PET-OMat-S (machine-learned potential) gives TiCu4Al3 (I4/mmm) a lowest optical-branch frequency at the BZ center (negative for an imaginary mode) of 111.7 1/cm.

r²SCAN predicts that hP16-tungsten triboride has an imaginary part of the interband dielectric function at 0.5 eV of 12, an imaginary part of the interband dielectric function at 0.75 eV of 5.9, an imaginary part of the interband dielectric function at 1 eV of 16, an imaginary part of the interband dielectric function at 1.25 eV of 20, an imaginary part of the interband dielectric function at 1.5 eV of 24 and an imaginary part of the interband dielectric function at 2 eV of 19.

HSE predicts that CdSnP$_2$ (101)/CdSnAs$_2$ (101), coincidence cell 3 (remark: not checked against measurements) has a valence band offset (CdSnP$_2$ relative to CdSnAs$_2$) of -0.45 eV and a conduction band offset (CdSnP$_2$ relative to CdSnAs$_2$) of 0.57 eV.

r²SCAN gives Zr7As2P2 (Imm2) a Zr 4d projected DOS at the Fermi level (states/eV per Zr atom) of 0.65, an As 4s projected DOS at the Fermi level (states/eV per As atom) of 0.007, an As 4p projected DOS at the Fermi level (states/eV per As atom) of 0.075 and a P 3p projected DOS at the Fermi level (states/eV per P atom) of 0.050.

r²SCAN gives amorphous Al72Si28 oxide (remark: a learned potential made the glass) a calculated band gap including tail states of 4.395 eV.

r²SCAN predicts that AlRh$_2$Mg (P4/mmm, tetragonal) has a CIELAB lightness L* of 78, an a* value of 1, a colour coordinate b* of 2 and a chroma C* of 3.

r²SCAN+U gives Nb$_2$CrBa$_3$O$_9$ (P$\bar{3}$m1, trigonal) an avg. on-site spring constant k of Ba of 117 N/m, an avg. on-site spring constant k of Cr of 273 N/m, an avg. on-site spring constant k of Nb of 385 N/m and an avg. on-site spring constant k of O of 160 N/m.

r²SCAN with HSE06 band edges gives the In$_\text{Cd}$ defect in CdMg$_2$O$_3$ (P$\bar{3}$m1, trigonal) (defect formation energy minimized over growth conditions) a formation energy (charge +1, Fermi level at VBM) of -2.37 eV and a formation energy (charge 0, Fermi level at VBM) of 1.25 eV.

r²SCAN+rVV10 gives Rb2PtSb2 (Cmcm) an antimony 5p occupation number per atom of 3.8 and a centroid of the occupied Sb 5p PDOS (E$_{VBM}$ = 0) of -2.09 eV.

Experimentally, unstrained MgGeO3 (Pbca) has an optical gap of 5.68 eV (polycrystal, 295 K, diffuse reflectance). GW (G0W0 from r²SCAN) predicts that magnesium metagermanate (MgGeO$_3$) (R32, rhombohedral) (at the lattice parameters of MgSiO$_3$) has a calculated E$_{gap}$ of 7.06 eV.

GGA-PBEsol predicts that Ti$_2$HfSiC$_4$ (P3m1, trigonal) (remark: doubtful) has an orientationally averaged electronic relative permittivity ε$_r$,∞ of 18.21, a Tr(κ$_L$)/3 at 300 K of 25.69 W m-1 K-1, a lattice thermal conductivity perpendicular to the c axis at 300 K of 34.69 W m-1 K-1, a lattice thermal conductivity κ$_L$ along c at 300 K of 7.689 W m-1 K-1, a lattice thermal conductivity (κ$_{xx}$ + κ$_{yy}$ + κ$_{zz}$)/3 at 300 K with one isotope per element of 26.65 W m-1 K-1 and a n$_{avg}$ (long-wavelength limit, mean over directions) of 4.267.

r²SCAN gives AlPt$_6$Ge (P4/mmm, tetragonal) a modulus of rigidity of 78.4 GPa, a Young's modulus (Y) of 212 GPa, a Poisson's ratio (μ) of 0.35, a mass density of 17.6 g/cm3, a hydrostatic bulk modulus of 238 GPa and a Ranganathan–Ostoja-Starzewski anisotropy index of 0.05.

r²SCAN predicts that ThRb$_2$Si$_3$O$_9$ (P6$_3$/m, hexagonal) has a mass density of 4.25 g/cm3, an E$_{hull}$ (compound itself excluded from the hull) of -27 meV/atom and a cohesive energy (E$_{coh}$) of 6.25 eV per atom.

HSE gives WNbB$_4$ (R3m, rhombohedral) (m/n superlattice, m = 1, n = 1) a density of states within about 0.4 eV of the Fermi energy of 0.197 states/eV per atom.

r²SCAN+rVV10 gives Zr3Se2 (I4/mmm) a compression modulus of 71 GPa.

SOGGA11 gives SnNiLa$_2$ (R3m, rhombohedral) (remark: doubtful: the cell isn't fully relaxed) a volume per atom of 24.7 Å^3/atom.

r²SCAN+rVV10 gives Pb$_2$AtBr$_3$ (P3m1, trigonal) an energy above the convex hull of 34 meV/atom, a mass density of 6.40 g/cm3 and a formation energy per atom including spin-orbit coupling of -0.790 eV per atom.

As measured, NaSbS2 (P-1) has a volume of 23.95 Å³/atom (diffraction). GGA-PBE gives alpha-sodium metathioantimonite a volume per atom of 24.8 Å^3/atom.

r²SCAN predicts that NiRuZnAl (F-43m) has an average Bader charge of Ni of -0.63 e, an average Bader charge of Ru of -1.59 e, an average Bader charge of Zn of 0.30 e and an average Bader charge of Al of 1.91 e.

r²SCAN gives ThMg2 (Fd-3m) a relative increase in electrical resistivity with temperature at 300 K of 0.34 % per K, a 77 K resistivity of 13 micro-ohm cm, a 8 nm wire resistivity at 300 K along the best of three axes of 76 micro-ohm cm, a 300 K current-weighted mean free path of conduction electrons of 3.0 nm, a Drude relaxation time at 300 K of 6.3 fs and an electronic thermal conductivity LσT at 300 K (Wiedemann–Franz) of 13 W m-1 K-1.

r²SCAN with HSE06 band edges predicts that interstitial H in CaMgB14 (Imma) (in the growth that favours it most) has a formation energy (charge +1, Fermi level at VBM) of -0.31 eV and a formation energy (charge 0, Fermi level at VBM) of 1.43 eV.

HSEsol gives RhV$_8$ (I4/mmm, tetragonal) ([001] axis strained uniaxially by -1.2%) a density of states within about 0.2 eV of the Fermi energy of 0.829 states/eV per atom, a strain energy of 1.908 meV/atom and a uniaxial tensile stress (negative in compression) of -3.033 GPa.

r²SCAN+rVV10 gives C9H11AlO2S (P-1) an aluminum 3p occupation number per atom of 1.0, a centroid of the occupied Al 3p PDOS (E$_{VBM}$ = 0) of -4.59 eV, a hydrogen 1s occupation number per atom of 0.8, a centroid of the occupied H 1s PDOS (E$_{VBM}$ = 0) of -5.32 eV, a carbon 2p occupation number per atom of 2.9 and a centroid of the occupied C 2p PDOS (E$_{VBM}$ = 0) of -3.76 eV.

r²SCAN+rVV10 with HSE06 band edges gives BaF$_2$ (111)/Rb$_2$PbCl$_6$ (111) a valence band offset (BaF$_2$ relative to Rb$_2$PbCl$_6$) of -1.44 eV and a conduction band offset (BaF$_2$ relative to Rb$_2$PbCl$_6$) of 5.12 eV.

HSE predicts that C$_5$H$_{14}$N$_2$O$_7$Se$_2$V (P2$_1$, monoclinic) has a calculated lowest direct bandgap of 4.07 eV.

r²SCAN predicts that Pd$_2$Sm$_3$Ge$_3$ (Cmcm, orthorhombic) (remark: 4f levels left out) has a calculated E$_{gap}$ of 0.00 eV.

r²SCAN predicts that a (112) slab of ZnHgS$_2$ (P$\bar{4}$m2, tetragonal) (top layer S, then HgZn, from the bulk band edges) has a surface electron affinity χ of 4.97 eV.

r²SCAN predicts that HgLu$_3$N (Pm$\bar{3}$m, cubic) has a volume per atom of 19.9 Å^3/atom.

r²SCAN+rVV10 gives Cd$_3$Cs$_2$Cl$_8$ (C2/m, monoclinic) an average Bader charge of Cs of 0.88 e, an average Bader charge of Cd of 1.23 e and an average Bader charge of Cl of -0.68 e.

r²SCAN+rVV10 predicts that GaBe$_2$CuTe$_4$ (I$\bar{4}$2m, tetragonal) has an energy above the convex hull of 18 meV/atom, a cohesive energy (E$_{coh}$) of 3.49 eV per atom, a mass density of 5.58 g/cm3 and a formation energy per atom including spin-orbit coupling of -0.363 eV per atom.

HSE gives Sc$_2$CaSe$_3$ (Immm, orthorhombic) a calculated E$_{gap}$ of 0.00 eV.

r²SCAN gives the C$_\text{N}$ defect in melt-quenched amorphous AlNO (atomic ratio Al:N:O = 42.9:14.3:42.9) (mean of the individual site values) (remark: the same calculation in HSE06 failed its lab check in oxides; a learned potential made the glass) a transition level ε(1+/2+) measured from the VBM of 0.50 eV, a transition level ε(0/1+) measured from the VBM of 0.95 eV, a transition level ε(1-/0) measured from the VBM of 1.55 eV, a transition level ε(0/2+) measured from the VBM of 0.73 eV and a transition level ε(1-/1+) measured from the VBM of 1.25 eV.